Q: What does PBEsol with the coupling to phonons, with spin-orbit coupling give for A15 SnTa3?
A: The linear specific heat coefficient including spin-orbit effects is 54.47 mJ/(mol K²).

Q: What does DFT-r2SCAN give for LaSr2SbO6 (No. 148)?
A: The mean Bader atomic volume of strontium is 17.4 Å³, the mean Bader atomic volume of lanthanum is 18.1 Å³, the mean Bader atomic volume of antimony is 8.9 Å³ and the mean Bader atomic volume of oxygen is 15.1 Å³.

Task: estimate the r2SCAN+rVV10 result for Sn2Ta3HfC3 (No. 156).
Answer: formation enthalpy -0.59 eV per atom

Q: What does r2SCAN+U give for V5MgO12 (No. 1)?
A: The phonon free energy at 50 K is 74 meV/atom, the phonon free energy at 100 K is 72 meV/atom, the phonon free energy at 200 K is 63 meV/atom, the phonon free energy at 298 K is 47 meV/atom, the phonon free energy at 600 K is -36 meV/atom and the phonon free energy at 1000 K is -201 meV/atom.

Task: estimate the PBEsol+DMFT at 600 K with a fixed double counting result for Pd14CoTi4Sc (No. 123) (double counting: fixed, bands: pbesol, kelvin: 600).
Answer: DMFT magnetic-ion character of the band-edge states (lesser of the two edge values, 0 if there is no gap or a broad band defines it) 0.00 %

Q: What does DFT-r2SCAN give for Sc3Ru2Pt (P4/mmm) (remark: metallic, and in good metals electrons carry most of the heat)?
A: The carrier thermal conductivity at room temperature according to the Wiedemann–Franz law is 110 W/m·K, the Pugh ratio (K/G) is 2.32, the longitudinal sound velocity is 5.23 km s⁻¹, the shear wave velocity is 2.74 km s⁻¹, the average speed of sound is 3.06 km s⁻¹, the Θ_D is 357 K and the minimum phonon thermal conductivity is 0.91 W/m·K.

Task: estimate the r2SCAN with HSE06 band edges result for a native S interstitial in sulvanite-type copper tantalum sulfide.
Answer: ZPL energy for electron capture by the +1 charge state 2.30 eV, relaxation energy E_rel (electron capture, initial charge +1) 0.16 eV, avg. phonon energy (e⁻ capture at q = +1) 22 meV, Huang–Rhys factor (lower bound) for electron capture in the +1 charge state 7.3, classical barrier for nonradiative electron capture in the +1 charge state 7.02 eV and luminescence peak if a centre of charge +1 captures an electron radiatively 2.14 eV

Q: What does DFT-HSE06 give for a Sb-for-Ge substitution in chalcopyrite cadmium germanium diarsenide?
A: The E(0/+) - E_VBM is 0.52 eV and the E_CBM - E(0/+) is 0.00 eV.

Q: What does DFT-r2SCAN give for PuCaRa2O6 (No. 12)?
A: The ΔE_hull is 0.0 meV/atom, the atomization energy per atom is 5.59 eV per atom, the crystal density is 8.29 g cm⁻³ and the formation energy per atom including spin-orbit coupling is -3.116 eV per atom.

Q: What does DFT-PBEsol give for Cu2TlKCl4 (No. 23)?
A: The frequency of the lowest Γ-point optical mode (negative values denote imaginary frequencies) is 29.43 cm⁻¹, the ε_∞ (isotropic average) is 3.899 and the mean long-wavelength refractive index is 1.975.

Task: estimate the r2SCAN+rVV10 result for In2SrAs2 (No. 194).
Answer: hydrostatic bulk modulus 52.5 GPa

Q: What does DFT-PBEsol give for Au2Cs3I (No. 71)?
A: The θ_D^el is 83.89 K.

Task: estimate the r2SCAN shifted to the HSE06 gap result for RaLi2P2 (No. 139).
Answer: calculated onset–gap separation (E_onset − E_gap) 0.71 eV, direct absorption edge (α = 10 μm⁻¹) 2.15 eV, α_direct at λ = 589 nm 7.7 per μm and η_max of an ideal 0.5 μm thick solar cell (direct transitions only) 16.8 %

Q: What does r2SCAN+DMFT at 600 K with a fixed double counting give for PdNi4Co3 (No. 166) (double counting: fixed, bands: r2scan, kelvin: 600)?
A: The DMFT magnetic-ion character of the band-edge states (lesser of the two edge values, 0 if there is no gap or a broad band defines it) is 0.00 %.

Task: estimate the DFT-r2SCAN result for NiRh4ZnAl2 (P4/mmm).
Answer: Ni–Rh nearest-neighbor distance 2.56 Å, Rh–Al nearest-neighbor distance 2.56 Å and Rh–Zn nearest-neighbor distance 2.58 Å

Task: estimate the DD-RSH-CAM result for a native Tm interstitial in thulium oxide iodide (No. 129) (remark: 4f levels left out).
Answer: E(−/0) - E_VBM 4.26 eV and E_CBM - E(−/0) 0.72 eV

Q: What does DFT-r2SCAN give for ZnPd9Ta2 (No. 123)?
A: The ω_p is 2.26 eV, the rms electron group velocity at E_F is 4.13 ×10⁵ m/s, the resistivity–mean free path product (ρλ) is 47.3 ×10⁻¹⁶ Ω m², the minimum plasma frequency is 2.00 eV, the largest principal value of ω_p is 2.38 eV and the resistivity scaling figure of merit ρλ for the best axis is 43.0 ×10⁻¹⁶ Ω m².

Task: estimate the DFT-PBEsol result for AuPt2Ba (No. 166).
Answer: formation enthalpy -0.52 eV per atom

Task: estimate the DFT-HSE06 result for RbFeSe2O7 (No. 166).
Answer: calculated band gap 3.67 eV

Task: estimate the DFT-r2SCAN result for a (101) slab of lanthanum copper oxysulfide (No. 129) (S termination above CuO, from the bulk band edges).
Answer: CBM depth below vacuum 2.53 eV

Task: estimate the DFT-r2SCAN result for In4SrGe3 (No. 123).
Answer: crystal density 6.123 g cm⁻³, average nearest-neighbor distance 2.905 Å, lattice parameter a 4.507 Å, c-axis length 10.21 Å and mean In-site bond distance (CN = 4) 2.961 Å

Q: What does DFT-r2SCAN give for La3ZnSn2 (Pnma)?
A: The Zn-site V_zz is -0.89 ×10²¹ V/m², the electric field gradient asymmetry η at the zinc nucleus is 0.42, the magnitude of the Zn quadrupole coupling constant is 2.63 MHz and the highest zero-field quadrupole resonance frequency of the Zn nuclei is 0.764 MHz.

Task: estimate the r2SCAN+rVV10 result for MgMoO4 (C2/c).
Answer: calculated band gap 3.37 eV
As measured, MgMoO4 (C2/m) has an optical gap of 4.97 eV (the energy at which the edge's Urbach tails converge, from 100 to 500 K, by optical absorption, on a single crystal).

Q: What does DFT-r2SCAN give for Ti4GaC2Bi (No. 187)?
A: The Ti–C nearest-neighbor distance is 2.13 Å, the Ti–Ga nearest-neighbor distance is 2.84 Å and the Ti–Bi nearest-neighbor distance is 3.00 Å.